Calculated properties

crystal	symmetry	case	method	remark	result	experiment
RbLaO2 (rubidium lanthanum oxide)	R-3m, No. 166	-	PET-OMAD-S (machine-learned potential)	-	volume 19.2 Å³ per atom	volume 19.82 Å³/atom (diffraction)
Mn2CoP2 (manganese cobalt phosphide)	P42/nmc, No. 137	-	r2SCAN meta-GGA	-	formation energy -0.57 eV per atom	-
AgGaGeS4 (silver gallium germanium sulfide)	I-4, No. 82	-	r2SCAN meta-GGA	-	formation energy -0.54 eV per atom	-
TaNb2B6 (tantalum niobium boride)	R-3m, No. 166	-	DFT (PBE)	-	calculated band gap 0.00 eV	-
ordered CdS0.5Te0.5	R3m, No. 160	-	PET-OMAD-S (machine-learned potential)	-	volume 29.2 Å³ per atom	-
ordered Zr0.5Ti0.5N	P4/mmm, No. 123	(110) slab, 6.7 Å thick film	DFT (PBEsol)	-	work function 2.36 eV	-
TiCl2F	Immm, No. 71	-	r²SCAN+U	-	largest atomic moment 0.67 μB; magnetisation 0.00 T; lead of parallel spins over the best other order -8 meV per magnetic atom	-
Cs2Pd3Si3 (cesium palladium silicide)	C2, No. 5	-	r²SCAN+rVV10	-	highest plasma frequency of any direction 1.66 eV; ratio of the middle to the lowest plasma frequency 1.0	-
CoFeCrO4 (cobalt iron chromium oxide)	Imma, No. 74	-	r2SCAN meta-GGA	-	largest atomic moment 3.57 μB; magnetisation 0.16 T; lead of parallel spins over the best other order -282 meV per magnetic atom	CoFeCrO4 (spinel, Fd-3m): saturation moment per atom 0.143 μB
SnSi5 (tin silicide)	Imm2, No. 44	-	DFT-LDA	doubtful: the gap is so narrow that the bands may be inverted	hole mass (harmonic mean over directions) 0.186 m_e	-
YP (yttrium monophosphide)	Fm-3m, No. 225	(001) slab, 11.2 Å thick film	rev-vdW-DF2	-	calculated band gap 0.00 eV	bulk YP (Fm-3m): band gap 1.0 eV
NaCl-type calcium sulphide	-	at 4 gigapascals	GW (G0W0@PBE)	-	calculated band gap 3.91 eV	CaS (Fm-3m) at ambient pressure: band gap 4.43 eV
B2 MoW	Pm-3m	-	DFT (PBEsol)	-	density 14.96 g/cm³; mean distance to the nearest neighbour 2.722 Å; mean distance from Mo to its 8 nearest neighbours 2.722 Å; mean distance from W to its 8 nearest neighbours 2.722 Å	-
full-Heusler Ru2TiAl	-	-	linear response in PBEsol	-	electron-phonon coupling λ 0.49	-
Co8Ni3Cu3	P4/mmm	-	r2SCAN meta-GGA	-	formation energy 0.03 eV per atom	-
MgPd4Al2Si (magnesium palladium aluminum silicide)	P4/mmm, No. 123	-	r²SCAN, for the best-conducting or the mean polarisation	-	energy of the lowest plasmon for the best-conducting or the mean polarisation 17.99 eV	-